First-principles data

| Compound | Space group | Method | Result | measured |
|---|---|---|---|---|
| orthorhombic lanthanum aluminate (LaAlO3) | Imma | PBEsol | lowest optical phonon at the zone centre (negative if imaginary) 40.41 cm⁻¹; mean linear thermal expansion coefficient at 300 K 8.223 10⁻⁶/K; mean Grüneisen parameter at 300 K 1.673; heat capacity at constant pressure at 300 K 95.35 J/(mol K); entropy at 298.15 K 90.20 J/(mol K) | La2Al2O6 (R-3c): heat capacity 185.29 J/(mol K) (298 K); LaAlO3 (rhombohedral perovskite, R-3c): linear thermal expansion coefficient 10 10⁻⁶/K (approximate value) |
| SrMg5P4 | P-3m1 | PET-OMAD-S (machine-learned potential) | lowest optical phonon at the zone centre (negative if imaginary) 86.22 cm⁻¹; mean linear thermal expansion coefficient at 300 K 15.82 10⁻⁶/K; mean Grüneisen parameter at 300 K 1.522; heat capacity at constant pressure at 300 K 230.3 J/(mol K); entropy at 298.15 K 277.1 J/(mol K) | - |
| tetragonal In5AsSb4 | I-4m2 | PET-OMAD-S (machine-learned potential) | lowest optical phonon at the zone centre (negative if imaginary) 34.59 cm⁻¹; mean linear thermal expansion coefficient at 300 K 1.974 10⁻⁶/K; mean Grüneisen parameter at 300 K 0.215; heat capacity at constant pressure at 300 K 241.3 J/(mol K); entropy at 298.15 K 441.6 J/(mol K) | - |
| CuPt-ordered GaAlAs2 | R3m | PBEsol | lowest optical phonon at the zone centre (negative if imaginary) 52.54 cm⁻¹; mean linear thermal expansion coefficient at 300 K 5.583 10⁻⁶/K; thermal expansion coefficient across the c axis at 300 K 5.833 10⁻⁶/K; thermal expansion coefficient along the c axis at 300 K 5.083 10⁻⁶/K; mean Grüneisen parameter at 300 K 0.671; heat capacity at constant pressure at 300 K 91.52 J/(mol K) | - |
| orthorhombic Ga2AlN3 | Imm2 | r²SCAN | lowest optical phonon at the zone centre (negative if imaginary) 181.4 cm⁻¹; mean linear thermal expansion coefficient at 300 K 3.336 10⁻⁶/K; mean Grüneisen parameter at 300 K 0.811; heat capacity at constant pressure at 300 K 99.90 J/(mol K); entropy at 298.15 K 83.34 J/(mol K) | - |
| orthorhombic SnSi3 | Fmm2 | PET-OMAD-S (machine-learned potential) | lowest optical phonon at the zone centre (negative if imaginary) 94.08 cm⁻¹; mean linear thermal expansion coefficient at 300 K 3.607 10⁻⁶/K; mean Grüneisen parameter at 300 K 0.491; heat capacity at constant pressure at 300 K 85.92 J/(mol K); entropy at 298.15 K 107.20 J/(mol K) | - |
| cubic In2Cu | Fm-3m | PET-OMAD-S (machine-learned potential) | lowest optical phonon at the zone centre (negative if imaginary) 122.3 cm⁻¹; mean linear thermal expansion coefficient at 300 K 24.15 10⁻⁶/K; mean Grüneisen parameter at 300 K 2.437; heat capacity at constant pressure at 300 K 76.65 J/(mol K); entropy at 298.15 K 127.47 J/(mol K) | - |
| tetragonal vanadium digermanide (VGe2) | I4/mmm | PET-OMAD-S (machine-learned potential) | lowest optical phonon at the zone centre (negative if imaginary) 170.2 cm⁻¹; mean linear thermal expansion coefficient at 300 K 12.11 10⁻⁶/K; thermal expansion coefficient across the c axis at 300 K 11.00 10⁻⁶/K; thermal expansion coefficient along the c axis at 300 K 14.32 10⁻⁶/K; mean Grüneisen parameter at 300 K 1.874; heat capacity at constant pressure at 300 K 70.92 J/(mol K) | - |
| orthorhombic Ga2InSb3 | Imm2 | PBEsol | lowest optical phonon at the zone centre (negative if imaginary) 43.08 cm⁻¹; mean linear thermal expansion coefficient at 300 K 6.157 10⁻⁶/K; mean Grüneisen parameter at 300 K 0.684; heat capacity at constant pressure at 300 K 144.18 J/(mol K); entropy at 298.15 K 244.62 J/(mol K) | - |
| orthorhombic vanadium monohydride (VH) | Cccm | PBEsol | lowest optical phonon at the zone centre (negative if imaginary) 174.0 cm⁻¹; mean linear thermal expansion coefficient at 300 K 5.536 10⁻⁶/K; mean Grüneisen parameter at 300 K 1.211; heat capacity at constant pressure at 300 K 25.08 J/(mol K); entropy at 298.15 K 27.18 J/(mol K) | - |
| Al2S3 | Imm2 | PBEsol | lowest optical phonon at the zone centre (negative if imaginary) 84.85 cm⁻¹; mean linear thermal expansion coefficient at 300 K 8.064 10⁻⁶/K; mean Grüneisen parameter at 300 K 0.475; heat capacity at constant pressure at 300 K 105.35 J/(mol K); entropy at 298.15 K 121.50 J/(mol K) | Al2S3 (P61): heat capacity 105.1 J/(mol K) (single crystal, 298 K), standard entropy 116.9 J/(mol K) (single crystal, 298 K) |
| orthorhombic Ti2HfC | Cmmm | r²SCAN | lowest optical phonon at the zone centre (negative if imaginary) 148.4 cm⁻¹; mean linear thermal expansion coefficient at 300 K 5.665 10⁻⁶/K; mean Grüneisen parameter at 300 K 1.051; heat capacity at constant pressure at 300 K 85.12 J/(mol K); entropy at 298.15 K 99.12 J/(mol K) | - |
| tetragonal Ag2MgSiS4 | I-4 | PBEsol | lowest optical phonon at the zone centre (negative if imaginary) 31.00 cm⁻¹; mean linear thermal expansion coefficient at 300 K 4.165 10⁻⁶/K; mean Grüneisen parameter at 300 K 0.485; heat capacity at constant pressure at 300 K 176.32 J/(mol K); entropy at 298.15 K 254.40 J/(mol K) | - |
| tetragonal LiNaS | P4/nmm | PET-OMAD-S (machine-learned potential) | lowest optical phonon at the zone centre (negative if imaginary) 138.7 cm⁻¹; mean linear thermal expansion coefficient at 300 K 29.41 10⁻⁶/K; thermal expansion coefficient across the c axis at 300 K 23.04 10⁻⁶/K; thermal expansion coefficient along the c axis at 300 K 42.15 10⁻⁶/K; mean Grüneisen parameter at 300 K 1.493; heat capacity at constant pressure at 300 K 68.88 J/(mol K) | - |
| Cr3Si-type Nb3Sb | - | PBEsol | lowest optical phonon at the zone centre (negative if imaginary) 113.7 cm⁻¹; mean linear thermal expansion coefficient at 300 K 6.892 10⁻⁶/K; mean Grüneisen parameter at 300 K 1.764; heat capacity at constant pressure at 300 K 96.52 J/(mol K); entropy at 298.15 K 126.44 J/(mol K) | Nb0.75Sb0.25 (alloy, Pm-3n): heat capacity 24.45 J/(mol K) (300 K, heat-pulse calorimetry) |
| ZrHfN2 | Pmmn | PBEsol | lowest optical phonon at the zone centre (negative if imaginary) 121.5 cm⁻¹; mean linear thermal expansion coefficient at 300 K 6.068 10⁻⁶/K; mean Grüneisen parameter at 300 K 1.790; heat capacity at constant pressure at 300 K 79.92 J/(mol K); entropy at 298.15 K 81.80 J/(mol K) | - |